Simulation summary

Within BEEF-vdW, Pt$_{3}$TeS$_{5}$ [Cm, no. 8] (-3% uniaxial strain parallel to [010]) is found to have a computed smallest direct gap of 0.754 eV.

Within TM, Sc$_{2}$MoO$_{6}$ [I$\bar{4}$2m, no. 121] is found to have a computed smallest direct gap of 3.376 eV.

SrLi$_{2}$SiTe$_{4}$ [I$\bar{4}$2m, no. 121] (+1.6% (001) biaxial strain) was studied in GLLB-SC, where its computed smallest direct gap equals 1.558 eV.

The (11$\bar{2}$0) surface plane of CdGaSbSe [R3m, no. 160] (15.1 Å thin film) was studied in HISS+SOC, where its computed smallest direct gap equals 1.623 eV.

Within GW (G0W0 from PBEsol), Sr2OTe [P4/nmm] is found to have a computed smallest direct gap of 3.175 eV and a median energy of the optical transitions of 6.849 eV.

Within HSEsol, Sr$_{3}$Al$_{2}$As$_{4}$ [C2/c, no. 15] (at 1 GPa) is found to have a computed smallest direct gap of 1.715 eV.

Within HSE06+D3, Hf$_{2}$S$_{3}$Se [Pm, no. 6] (ε$_{biax}$ = -2.25% in the (100) plane, all other strains zero) is found to have a computed smallest direct gap of 1.367 eV, an energy relative to the unstrained cell of 13.25 meV/atom and a mean in-plane stress, positive in tension of -4.061 GPa.

LiIrTe$_{2}$ [P$\bar{3}$m1, no. 164] was studied in LDA, where its computed smallest direct gap equals 0.507 eV.

Within HSE06, Al$_{5}$As$_{4}$Sb [I$\bar{4}$m2, no. 119] is found to have a computed smallest direct gap of 1.851 eV.

Within optB88-vdW, molybdic oxide [P6$_{3}$, no. 173] (+1.2% (10$\bar{1}$0) biaxial strain) is found to have a computed smallest direct gap of 2.667 eV. Measurements on MoO3 (orthorhombic alpha-MoO3, Pnma) find a smallest direct gap of 3.2 eV (nanostructure, diffuse reflectance spectroscopy).

SrCF [C2/m, no. 12] (-1.5% (001) biaxial strain) was studied in GW (G0W0 from HSE06), where its computed smallest direct gap equals 6.893 eV.

Within PBEsol, MgNa$_{2}$SnSe$_{4}$ [I$\bar{4}$, no. 82] is found to have a computed smallest direct gap of 1.653 eV.

Within rMS-RPBEl, Ga$_{3}$PSb$_{2}$ [I$\bar{4}$m2, no. 119] (at 0.5 GPa) is found to have a computed smallest direct gap of 0.225 eV.

AgInC$_{4}$N$_{4}$ [P$\bar{4}$3m, no. 215] was studied in DD-RSH-CAM, where its computed smallest direct gap equals 9.264 eV.

Mg$_{3}$ZnO$_{4}$ [P3m1, no. 156] (ε$_{biax}$ = +1.5% in the (0001) plane, all other strains zero) was studied in HSE06, where its computed smallest direct gap equals 3.771 eV.

Within HSE06+D3(BJ), C$_{6}$H$_{18}$N$_{8}$O$_{6}$Se$_{2}$ [P$\bar{1}$, no. 2] is found to have a computed smallest direct gap of 3.810 eV.